crystal, symmetry, system, theory, remark, result, measured
orthorhombic cadmium diphosphide (CdP₂), No. 33, "(110) facet, outermost layer Cd, subsurface CdP₂, from the bulk band edges", r²SCAN, -, surface ionization energy 4.92 eV, -
monoclinic Ga₂Ge₃Bi₅, No. 6, -, r2SCAN+rVV10, -, density 7.66 g/cm³; energy above competing phases 59 meV/atom; cohesive energy 3.04 eV/atom; states at Fermi level 0.11 per eV per atom, -
La2Pd4Ga3Al, P-4m2, -, r²SCAN, -, interband ε2 (0.5 eV) 99; interband ε2 (0.75 eV) 52; interband ε2 (1 eV) 35; interband ε2 (1.25 eV) 23; interband ε2 (1.5 eV) 17; interband ε2 (2 eV) 13, -
interface between Re (0001) and Zr-terminated orthorhombic perovskite-structured CaZrO₃ (010), -, -, r2SCAN+rVV10, -, spacing 1.82 Å, -
orthorhombic Sc₅P₄Se, No. 71, -, SevenNet-l3i5 (machine-learned potential), without LO-TO splitting, top optical phonon 285 cm⁻¹, -
orthorhombic SnSi₂, No. 74, under 2 GPa pressure, mBEEF, -, volume 23.5 Å³ per atom, -
tetragonal K₂CuP₂O₇, No. 113, -, r²SCAN, -, energy above hull 0.0 meV/atom; cohesive energy 4.89 eV/atom; density 2.94 g/cm³, -
tetragonal PtTe, No. 84, (111) facet, r2SCAN+rVV10, -, surface energy 0.97 J/m², -
cubic Sc₃Ga, No. 221, -, r2SCAN+SOC, -, calculated band gap 0.00 eV, -
amorphous Ti55Hf45 oxide, -, -, r2SCAN+rVV10, a learned potential made the glass; this method failed its lab check; its conductivities tend to be low, Allen-Feldman thermal conductivity (600 K) 1.14 W/(m K), -
monoclinic NaFe(AsO₄)F, No. 15, -, r2SCAN+U, -, distance to the next valence band of its spin 0.09 eV, -
hexagonal Sr₃V₂O₃S₄, No. 173, -, r²SCAN, -, other spins edge below the valence band top 0.78 eV; other spins edge above the conduction band bottom 0.49 eV, -
trigonal LiYMg₁₈Se₂₀, No. 156, -, HSE, -, calculated band gap 0.15 eV, -
C2H7N4NaO2, Pnma, "(110) surface, ending in H (out of H4N4) over H (out of NaCHO2), C (out of CHN2), half a plane of H, HN2 (out of CHN2), NaCO2 (out of NaCHO2), H, H3N4 (out of H4N4) and H, from the bulk band edges", HSE, -, surface ionization energy 7.25 eV, -
tetragonal potassium hexabromotellurate (K₂TeBr₆), No. 87, same cell size and shape as Rb₂TeBr₆, GW (G₀W₀@r2SCAN), -, calculated band gap 3.93 eV, unstrained K2TeBr6 (P21/c): optical gap = 2.17 eV (optical)
Zr2(PO4)2(SO4), Cc, -, r²SCAN, -, elastic constant (C44) 42.5 GPa; elastic constant (C55) 45.5 GPa; elastic constant (C66) 41.6 GPa; elastic constant (C15) -1.2 GPa; elastic constant (C25) -14.6 GPa; elastic constant (C35) -9.5 GPa, -
"glassy Se-Te-Ge (20 at.% Te and 8 at.% Ge, balance Se)", -, -, r2SCAN+rVV10, a learned potential made the glass, harmonic heat capacity (500 K) 0.278 J/(g K); harmonic heat capacity (600 K) 0.280 J/(g K), -
tetragonal La₄Ag₂O, No. 139, "(001) facet, 15.1-Å-thick slab", r²SCAN, -, work function 2.29 eV, -
cubic SrAg₄F₁₂, No. 229, -, r²SCAN, -, plasma frequency 3.55 eV; rms Fermi velocity 4.94 ×10⁵ m/s; resistivity times mean free path 20.0 ×10⁻¹⁶ Ω m², -
hexagonal YPdGa, No. 189, -, r²SCAN, -, states at the Fermi level per eV per atom of its element (Y 4d) 0.95; states at the Fermi level per eV per atom of its element (Pd 4d) 0.19; states at the Fermi level per eV per atom of its element (Ga 4s) 0.028; states at the Fermi level per eV per atom of its element (Ga 4p) 0.76, -
triclinic MnH₁₀C₈O₁₂, No. 2, -, r2SCAN+U+rVV10, -, "electrons per atom (filled shells, O 2p) 4.8; band centre from the valence band top (filled shells, O 2p) -5.05 eV", -
hexagonal LaCo, No. 194, "Ru substituting for Co, 1 of 16 replaced", r²SCAN, -, density of states within about 0.4 eV of the Fermi level 0.585 states/eV per atom; spin polarisation near the Fermi level 8.56 %; net spin moment of the cell 7.973 μB; largest spin moment on one atom 1.139 μB, -
Pm-3m YbPd (111)/Fm-3m Pd (111), -, -, r2SCAN+rVV10, -, work of separation 3.28 J/m²; shortest distance across 2.68 Å, -
I4₁/amd TiO₂ (101)/Fdd2 Au₂O₃ (010), -, -, r2SCAN+rVV10, -, work of separation 2.17 J/m²; shortest distance across 2.00 Å; interface dipole 0.168 eV, -
monoclinic Cs₄IrO₄, No. 12, at T = 300 K, r²SCAN, -, frequency below which heat is carried in 100 nm grains (50%) 37 cm-1; frequency below which heat is carried in 100 nm grains (90%) 251 cm-1, -
rhombohedral Hf₂VMo₂, No. 166, -, BLYP, -, volume 18.2 Å³ per atom, -
ScZnAl, P63/mmc, -, r²SCAN, -, magnetisation 0.045 T; spin polarisation at Fermi level -12 %, -
zircon-type LuPO4, I41/amd, -, GGA-PBEsol, -, lattice constant a 6.793 Å; lattice constant c 5.939 Å, "a = 6.79, c = 5.956 Å (298 K, diffraction)"
cubic Mn₂CoGe, No. 216, under 8 GPa pressure, PBEsol+DMFT, -, largest lasting moment of a d shell in the paramagnet 2.856 μB; largest instantaneous moment of a d shell 3.163 μB, -
rhombohedral Pb₂Bi₇Se, No. 160, -, r2SCAN+rVV10, -, width of the hyperbolic range of photon energy 0.00 eV; chroma C* 2; lightness L* 89; redness a* -1; yellowness b* 2; least plasma energy over polarisations 1.58 eV, -
monoclinic Ca₂ZnIrO₆, No. 12, -, r2SCAN shifted to the HSE06 gap, -, refractive index at long wavelengths 2.56; electronic permittivity 6.54; refractive index at 589 nm 3.31; birefringence at long wavelengths 0.102; birefringence at 589 nm 0.495; onset of direct absorption at 1 per μm 1.98 eV, -
monoclinic CsLiHgBr₄, No. 11, -, r2SCAN+rVV10, -, energy above hull 30 meV/atom; cohesive energy 2.61 eV/atom; density 4.89 g/cm³; formation energy with spin-orbit coupling -1.311 eV/atom, -